Computed values

r2SCAN+SOC run on monoclinic CaYO2Cl in C2/m finished: electronic band gap at the r2SCAN+SOC level = 4.68 eV
r2SCAN+SOC run on triclinic Hg(AsF6)Br in P1 finished: electronic band gap at the r2SCAN+SOC level = 2.17 eV
r2SCAN+SOC run on monoclinic C4H8Cl4N3O2P3 in Cc finished: electronic band gap at the r2SCAN+SOC level = 4.72 eV
r2SCAN+SOC run on monoclinic CsHg3Br7 in C2/m finished: electronic band gap at the r2SCAN+SOC level = 2.01 eV
r2SCAN+SOC run on monoclinic PaGeO4F in C2/m finished: electronic band gap at the r2SCAN+SOC level = 3.27 eV
r2SCAN+SOC run on hexagonal Ga(IO3)3 in P6_3 finished: electronic band gap at the r2SCAN+SOC level = 3.89 eV [expt.: band gap 3.94 eV (powder, optical measurement)]
r2SCAN+SOC run on Na4GeSe4·14H2O in C2 finished: electronic band gap at the r2SCAN+SOC level = 2.71 eV
r2SCAN+SOC run on argyrodite Ag7PS6 finished: electronic band gap at the r2SCAN+SOC level = 1.28 eV